Computed values

| compound | symmetry | case | functional | remark | result | observed |
|---|---|---|---|---|---|---|
| FeY2KO5 | Immm | - | r2SCAN+U | - | atomic volume 13.6 Å^3/atom | - |
| Cd3I4Cl2 | Pmmn | - | r2SCAN+rVV10 | without LO-TO splitting | highest-frequency Γ mode without LO–TO splitting 220 cm^-1 | - |
| Ni8Li | I4/mmm | - | DFT-r2SCAN | - | crystallographic density Dx 8.35 g/cm3; energy of cohesion 4.28 eV atom⁻¹; DOS at EF 1.241 per eV per atom | - |
| Au (gold) | - | pressurized to 3 GPa | DFT-PBEsol | - | N(E) within ~0.2 eV of EF 0.280 states/eV per atom; average band velocity magnitude at EF 13.46 10⁵ m/s; arithmetic mean of the Voigt and Reuss shear moduli 27.63 GPa; Young's modulus (Voigt–Reuss–Hill average) 79.13 GPa; C11 213.6 GPa; C12 183.8 GPa | Au (Fm-3m) at ambient pressure: Young's modulus 74.5 GPa (electrodeposit), C12 157 GPa (single crystal, 298 K, adiabatic); Au (fcc, Fm-3m) at ambient pressure: shear modulus 27 GPa, C11 192.3 GPa (298 K) |
| ordered Fe2As0.5P0.5 | Pm | - | DFT-r2SCAN | - | atomic volume 12.4 Å^3/atom | - |
| GaAl2P3 | P3m1 | - | DFT-PBEsol | - | crystallographic density Dx 2.945 g/cm3; average nearest-neighbor distance 2.363 angstrom; a 3.861 angstrom; lattice parameter c 9.458 angstrom; average nearest-neighbor distance at the 4-coordinate P site 2.365 angstrom | - |
| Ti2SiO5 | I41/amd | gap: HSE06, wavelength: 589, thickness: 500 | r2SCAN+U with independent particles and HSE06's gap | - | IPA optical dielectric constant 3.87 | - |
| SnPd2Mg2 | P-3m1 | - | DFT-r2SCAN | - | crystallographic density Dx 6.56 g/cm3; energy of cohesion 3.53 eV atom⁻¹; DOS at EF 0.385 per eV per atom | - |
| ordered AlP0.5As0.5 | R3m | - | WC | - | calculated VBM–CBM gap 1.26 eV | - |
| LiLu2NbO6 | Pmn21 | - | DFT-HSE06 | - | calculated lowest direct bandgap 5.21 eV; crystallographic density Dx 7.07 g/cm3 | - |
| Zn2Co3Y | P6/mmm | double counting: fixed, kelvin: 600 | PBEsol+DMFT at 600 K with a fixed double counting, paramagnetic | - | DMFT gap in the paramagnetic phase 0.0 eV; effective mass enhancement from dynamical mean-field theory 2.2; Sommerfeld constant per formula unit calculated within DMFT 73.1 mJ/(mol K²); maximum persistent local magnetic moment along one axis in the paramagnetic state (DMFT) 0.7 μ_B; largest DMFT instantaneous on-site magnetic moment (z component) 1.52 μ_B | - |
| cubic CsGeCl3 | Pm-3m | - | DFT-r2SCAN | - | hole conductivity effective mass (directional harmonic mean) 0.090 mₑ; arithmetic mean of the Voigt and Reuss shear moduli 17.12 GPa; Young's modulus (Voigt–Reuss–Hill average) 43.35 GPa; C11 64.08 GPa; C12 14.32 GPa | - |
| BeLiSb | P63mc | - | a calculation of effective masses (r2SCAN on HSE06's structure, without spin-orbit coupling) | - | mean hole effective mass mh* 0.22 mₑ; electron effective mass for density of states calculations 1.42 mₑ; smallest principal value of the conduction-band effective mass tensor 0.26 mₑ; m*e along the heaviest axis 1.43 mₑ; vertical energy gap from the conduction band edge to the next band up 1.06 eV; hole density-of-states effective mass 0.32 mₑ | - |
| Si6GeCSn4 | Pmn21 | 2/2 SL | DFT-PBEsol | - | crystallographic density Dx 4.482 g/cm3; average nearest-neighbor distance 2.337 angstrom; a 4.010 angstrom; b lattice parameter 7.938 angstrom; lattice parameter c 16.95 angstrom; average bond length from Ge to its 4 closest atoms 2.487 angstrom | - |
| ordered CsPbCl1.5Br1.5 | P-4m2 | +1% (001) biaxial strain | DFT-HSE06 | - | calculated VBM–CBM gap 2.76 eV | unstrained CsPbCl1.5Br1.5 (alloy, Pnma): band gap 2.6 eV (diffuse reflectance) |
| AuTlRb2S2 | Cc | - | r2SCAN+rVV10 | - | rigidity modulus 4 GPa; Young's modulus 12 GPa | - |